Calculated properties

At the r²SCAN level, Bi2MnO8Rh (space group #65) shows a ΔEf of -1.15 eV per atom.
According to r²SCAN, Ba2Co5P4 (space group #12) has a C46 of -9.7 GPa.
According to r²SCAN+rVV10, AsBaBiZn (space group #139) has a C11 of 88.6 GPa, a C12 of 39.4 GPa, a C13 of 26.1 GPa, a C33 of 67.3 GPa, a C44 of 25.8 GPa and a C66 of 45.5 GPa.
According to PET-OMAD-S (machine-learned potential), β′-molybdenum trioxide (at p = 4.5 GPa) has a mean atomic volume of 12.1 Å^3/atom. When MoO3 (P21/c) at ambient pressure is measured, the volume is 13.18 Å³/atom (diffraction).
According to r²SCAN, the (0 1 0) face of Mn2S4Sn (space group #65) (Mn2S2-terminated, with SnS2 beneath, from the bulk band edges) has a surface ionization energy of 5.48 eV.
At the r²SCAN level, MgSe8Ti4 (space group #166) shows an average Bader charge of Mg of 1.69 e, an average Bader charge of Ti of 1.68 e and an average Bader charge of Se of -1.05 e.
At the r²SCAN level, Cu3Te2 (space group #99) shows a Cu 3d projected DOS at the Fermi level (states/eV per Cu atom) of 0.17, a Te 5s projected DOS at the Fermi level (states/eV per Te atom) of 0.011 and a Te 5p projected DOS at the Fermi level (states/eV per Te atom) of 0.59.
At the GGA-PBEsol level, KLaRbTe4Y (space group #10) (+0.8% isotropic strain within the (001) plane) shows an E_strained − E_unstrained of 0.774 meV/atom and an average in-plane stress (tensile positive) of 0.415 GPa.
According to r²SCAN, Au6Ga2Sn (space group C2/m) has a plasma frequency of 6.74 eV, a root-mean-square Fermi velocity of 10.4 ×10⁵ m/s, a ρλ of 11.7 ×10⁻¹⁶ Ω m², a lowest free-carrier plasma energy of 5.31 eV, a plasma frequency along the direction where it is highest of 7.61 eV and a resistivity scaling figure of merit ρλ for the best axis of 9.58 ×10⁻¹⁶ Ω m².
At the r²SCAN and HSE06 level, CuEuFSe (space group #129) shows a centre of the most intense infrared absorption band of 288 cm-1, an intensity of the strongest IR band of 326 km/mol, a total infrared absorption intensity of 909 km/mol and a maximum polar LO phonon wavenumber of 377 cm-1.
At the GGA-PBEsol level, Ag2GeTeO6 (space group R3) (remark: doubtful: the gap is so narrow that the bands may be crossed or inverted) shows a calculated band gap Eg of 0.10 eV.
At the r²SCAN+U level, a random mixed crystal of CaTi0.75V0.25O3 (space group #62) shows a site-averaged size of the atomic-sphere spin moment on vanadium of 0.76 Bohr magnetons.
According to PBEsol + SOC, Ga3Ir2Ti3 (space group #189) has a plasma energy ħω_p along a of 1.7 eV and an ωp (E ∥ c) of 2.8 eV.
According to r²SCAN, ordered CaSe0.5Te0.5 (space group #160) (remark: without LO-TO splitting) has a highest phonon wavenumber at q = 0 (without LO–TO splitting) of 223 cm-1.
According to r²SCAN+rVV10, Ag2As2Se5 (space group #12) has a calculated band gap Eg of 0.00 eV.
At the r²SCAN+rVV10 level, C24H38N2O4 (space group P-1) shows an energy separation between the two highest valence bands of 0.12 eV.
According to r²SCAN, N on C's site next to a vacancy of Si in 3C-SiC (space group F-43m) (remark: v_Si can rearrange into a lower defect) has a binding energy of the complex (positive if bound) for N_C^{+1} + V_Si^{0} → (N_C-V_Si)^{+1} of 0.60 eV and a binding energy of the complex (positive if bound) for N_C^{+1} + V_Si^{-1} → (N_C-V_Si)^{0} of 1.67 eV.
According to r²SCAN+U and HSE06, BaFe2(PO4)2 (space group P1) has a square of the largest thickness-shear coupling factor k of 2.9 %, a maximum e31,f of a clamped film of 0.43 C m⁻² and a largest piezoelectric energy harvesting (PEH) figure of merit of 2.0 GPa.
At the r²SCAN level, the (01-12) face of CZr3 (space group #166) (Zr-terminated, with ZrC beneath) shows a perpendicular relaxation of the outermost zirconium atoms away from the slab's central plane of -0.17 Å.
At the r²SCAN level, N14P8Sr (space group #63) shows a mean atomic volume of 11.7 Å^3/atom.
According to r²SCAN, Ba8Bi4O24Zr3 (space group #139) has a barium 5p occupation number per atom of 5.9, a DOS-weighted average of E − E_VBM over occupied Ba 5p states of -10.50 eV, a bismuth 6s occupation number per atom of 0.9, a DOS-weighted average of E − E_VBM over occupied Bi 6s states of -8.34 eV, a bismuth 6p occupation number per atom of 1.1 and a DOS-weighted average of E − E_VBM over occupied Bi 6p states of -3.80 eV.
According to r²SCAN+rVV10 shifted to the HSE06 gap, Br4H2HoPr (space group #187) has a n(0) of 2.08, an electronic dielectric constant of 4.34, a RI at 589 nm of 2.14, a Δn (long-wavelength limit) of 0.084, a refractive-index anisotropy at 589 nm of 0.099 and a V-number of 25.
According to r²SCAN, Gd2OS2 (space group #14) (evaluated at temperature T = 600 K) has a median free path of the heat carriers of 20 nm, a v_median of heat-carrying phonons of 2.3 km s⁻¹ and a median phonon lifetime (heat-carrying modes) of 7.4 ps.
According to GGA-PBEsol, NbPd2 (space group Immm) has a density of states within about 0.2 eV of the Fermi energy of 0.609 states/eV per atom and a Fermi velocity averaged over the Fermi surface of 5.576 10⁵ m/s.